Computed values

Compound & Space group & System & Method & Result & experiment \\
\hline
tetragonal TaTiNb$_{4}$Si$_{4}$ & P4/m & (001) biaxial strain, ε$_{∥}$ = +1%, ε$_{⊥}$ = 0 & HSE06 & lowest optical phonon at the zone centre (negative if imaginary) 92.87 cm⁻¹ & - \\
trigonal GeS$_{2}$ & P3$_{1}$21 & (0001) plane strained biaxially by -0.75% & HSE06 & volume 23 Å³ per atom & unstrained GeS2 (I-42d): volume = 22.88 Å³/atom (diffraction) \\
CaAu4Al4 & P42/nmc & - & r2SCAN & nearest neighbours (Au–Al) 2.57 Å; nearest neighbours (Ca–Au) 3.18 Å & - \\
monoclinic AgBSe$_{2}$ & C2/c & n-type carriers & HSE06+SOC & Seebeck coefficient at 300 K (doping 1e+18 per cm³) -541 μV/K; Seebeck coefficient at 300 K (doping 1e+19 per cm³) -345 μV/K; Seebeck coefficient at 300 K (doping 1e+20 per cm³) -168 μV/K; Seebeck coefficient at 300 K (doping 1e+21 per cm³) -59 μV/K & - \\
Zr2TiRu3 & P4/mmm & - & r2SCAN & plasma frequency 4.52 eV; rms Fermi velocity 7.20 ×10⁵ m/s; resistivity times mean free path 17.8 ×10⁻¹⁶ Ω m²; lowest plasma frequency 4.43 eV; highest plasma frequency 4.56 eV; resistivity times mean free path along best axis 17.5 ×10⁻¹⁶ Ω m² & - \\
monoclinic LaSe$_{2}$F & C2/m & - & HSE06 & computed band gap 1.1 eV & - \\
hexagonal Rb$_{2}$AgAuSe$_{2}$ & P-6m2 & - & PBEsol & lowest optical phonon at the zone centre (negative if imaginary) 36.18 cm⁻¹ & - \\
triclinic Na$_{2}$LiNi$_{3}$O$_{6}$ & P-1 & - & r²SCAN+U & mean Bader basin volume (Na) 7.0 Å³; mean Bader basin volume (Li) 3.3 Å³; mean Bader basin volume (Ni) 7.7 Å³; mean Bader basin volume (O) 12.1 Å³ & - \\